First-principles data

compound	symmetry	case	method	remark	result	experiment
ScAuAl(10$\bar{1}$0) surface	#190	Sc termination above Sc and 2 Au	r2SCAN	-	WF 3.72 eV	-
GaAl$_4$N$_2$P$_3$	#119	+0.8% (001) biaxial strain	SG4	-	lowest ω$_{opt}$(Γ) (< 0 if imaginary) 84.63 1/cm	-
Sn2S3	P21/m	-	HSE06 + SOC	-	undoped Seebeck coefficient along the best-conducting direction at 600 K 439 uV/K; undoped Seebeck coefficient along the best-conducting direction at 900 K 185 uV/K; intrinsic Seebeck coefficient along the second most conductive axis at 600 K -261 uV/K; intrinsic Seebeck coefficient along the second most conductive axis at 900 K -223 uV/K; intrinsic S at T = 600 K along the principal axis with the smallest σ -847 uV/K; intrinsic S at T = 900 K along the principal axis with the smallest σ -533 uV/K	-
Sr2CrSbO6	C2/m	-	r2SCAN+U	-	electric field gradient (EFG) V$_{zz}$ at strontium nuclei -2.51 ×10²¹ V/m²; quadrupole asymmetry parameter for strontium 0.48; magnitude of e²qQ/h at the Sr site 18.5 MHz; Sr NQR frequency ν$_{NQR}$ (highest line) 3.03 MHz; electric field gradient (EFG) V$_{zz}$ at chromium nuclei 0.175 ×10²¹ V/m²; quadrupole asymmetry parameter for chromium 0.95	-
Ba$_2$NiAgN	#123	-	r2SCAN	-	interband imaginary permittivity ε″ at 3 eV 7.9; interband imaginary permittivity ε″ at 5 eV 2.8	-
Sr2Rh4GaSb3	P-4m2	-	r2SCAN	-	colour parameter L* 77; a* value 0.00; color parameter b* 5; CIELAB chroma C* 5	-
MnV4S8	F-43m	-	HSE06	-	calculated smallest valence-to-conduction band separation at the same k-point 1.30 eV	-
ScMgAgIn	#216	-	r2SCAN	-	formation enthalpy -0.35 eV per atom	-
lisiguangite (BiCuPtS$_3$)	-	electron transport	r2SCAN + SOC	The undoped crystal's own electrons and holes change the coefficient by 10 μV/K or more up to 10¹⁹ per cm³ at 600 K and up to 10²⁰ at 900 K, and the second set's often at heavier doping and lower temperature too. Those values hang on the gap, and on giving electrons and holes the same relaxation time. r2SCAN usually makes a gap too narrow	Seebeck coefficient (1e+18 cm⁻³ doping, 600 K) -219 uV/K; Seebeck coefficient (1e+19 cm⁻³ doping, 600 K) -386 uV/K; Seebeck coefficient (1e+20 cm⁻³ doping, 600 K) -225 uV/K; Seebeck coefficient (1e+21 cm⁻³ doping, 600 K) -96 uV/K	-
InGa$_2$AlP$_2$As$_2$	#8	-	SevenNet-0 (machine-learned potential)	-	formation enthalpy -0.39 eV per atom	-
BaIn2Sb4	Pnma	-	HSE06	-	total magnetic moment per atom 0.00 μ_B/atom	-
LaPuO$_2$I$_2$	#99	-	r2SCAN+rVV10	-	VB1–VB2 splitting in the spin channel of the VBM 0.00 eV	-
Pm$\bar{3}$m Ti$_3$InN (111)/Fm$\bar{3}$m PaN (111) junction	-	-	r2SCAN+rVV10	-	W$_{sep}$ 3.60 J/m2; d$_{min}$ (film–substrate) 2.46 Å; work function difference (Ti$_3$InN minus PaN) 1.59 eV	-
Rb$_2$Ag$_2$ThS$_4$	#12	-	mTASK	doubtful	hole effective mass (harmonic mean over directions) 1.170 m_0	-
Sr2AgGa3	Pmm2	-	r2SCAN	-	average volume per atom 25.9 Å³ per atom	-
Hf2ON2	P1	Fe on Hf's site, site 1a at 0.04 0.25 0.78	r2SCAN with HSE06 band edges	further charges may be stable	free-to-bound emission linewidth at 300 K (hole capture in charge state -2) 0.52 eV	-
TiSi$_2$O$_6$	#15	N$_{O}$ defect, 8f (0.12, 0.07, 0.63)	r2SCAN with HSE06 band edges	further charges may be stable	ZPL (e⁻ capture at q = 0) 2.80 eV	-
C$_{18}$H$_{14}$Cl$_4$N$_2$O$_6$	#2	-	r2SCAN+rVV10 shifted to the HSE06 gap	-	refractive index n at 53° from [100] (λ = 589 nm) 1.59; refractive index at 589 nm for light polarized at 14° to b 1.95; principal refractive index at 589 nm (axis inclined 42° to c) 2.03	-
NaIn$_3$As$_2$S$_2$	#115	-	PET-MAD-S 1.6 (machine-learned potential)	-	bulk modulus B 44 GPa	-
YPdP	#194	+1% (0001) biaxial strain	r2SCAN	-	average volume per atom 19.0 Å³ per atom	-
Mn$_2$Fe$_2$IrPtAl$_2$	#115	-	r2SCAN	-	second-order elastic constant C$_{11}$ 284 GPa; second-order elastic constant C$_{12}$ 57.8 GPa; second-order elastic constant C$_{13}$ 145 GPa; second-order elastic constant C$_{33}$ 181 GPa; second-order elastic constant C$_{44}$ 107 GPa; second-order elastic constant C$_{66}$ 54.3 GPa	-
Chevrel-phase YMo$_6$S$_8$	-	-	r2SCAN	without LO-TO splitting	maximum zone-center phonon frequency (no LO-TO splitting) 436 1/cm	-
Cu$_4$CdZnSn$_2$S$_8$	#111	In$_{Cd}$ defect, under the most favorable growth conditions for the defect	r2SCAN with HSE06 band edges	-	formation energy with the Fermi level at midgap 0.12 eV	-
Fr$_4$AuBr$_3$	#65	neutral V$_{Br}$ defect (site 2 of 2), 32-atom supercell, elemental reference states	HSE06	-	formation energy 4.07 eV	-
BaRh$_2$Si$_2$	#14	-	r2SCAN	-	modulus of rigidity (G) 44.0 GPa; E-modulus 117 GPa; Poisson's ratio ν 0.32; density 6.49 g/cc; bulk modulus B 110 GPa; universal anisotropy index A^U 0.64	-
double half-Heusler Ti$_2$Ni$_2$InSb	-	positive charge carriers (holes)	r2SCAN + SOC	The undoped crystal's own electrons and holes change the coefficient by 10 μV/K or more up to 10¹⁹ per cm³ at 600 K and up to 10²⁰ at 900 K, and the second set's often at heavier doping and lower temperature too. Those values, of which some even have their sign reversed, hang on the gap, and on giving electrons and holes the same relaxation time. HSE06 gives these bands a gap of 0.60 eV	Seebeck coefficient (1e+18 cm⁻³ doping, 300 K) 692 uV/K; Seebeck coefficient (1e+19 cm⁻³ doping, 300 K) 494 uV/K; Seebeck coefficient (1e+20 cm⁻³ doping, 300 K) 297 uV/K; Seebeck coefficient (1e+21 cm⁻³ doping, 300 K) 116 uV/K	-
magnesiocoulsonite (MgV$_2$O$_4$)	-	uniaxially strained by +0.8% along [001]	PBEsol+SOC	not the ground state	density of states within about 0.4 eV of the Fermi energy 0.648 states/eV per atom; maximum local spin moment 1.744 μB; largest orbital moment magnitude on any atom 0.039 μB	MgV2O4 (Fd-3m): ordered moment = 0.47 μB (for V, the component along c, at a low temperature, by neutron diffraction, on a single crystal)
ZrPt	#51	at the lattice parameters of TiPt	PBEsol	-	lowest ω$_{opt}$(Γ) (< 0 if imaginary) 74.33 1/cm	-
CrRh$_4$	#87	-	rSCAN	-	total magnetic moment per atom 0.35 μ_B/atom	-
Ba3Sb2O8	R-3m	+2.4% biaxial strain in the (0001) plane	HSE06	-	calculated minimum direct energy gap 4.628 eV; strain energy E$_s$ 5.968 meV/atom; mean biaxial stress (tension positive) 2.184 GPa	-
ordered Mg$_{0.5}$Zn$_{0.5}$S	#156	-	PBEsol+D3(BJ)	-	average volume per atom 20.3 Å³ per atom	-
CeS$_2$I$_2$	#12	-	r2SCAN+rVV10	-	average volume per atom 35.1 Å³ per atom	-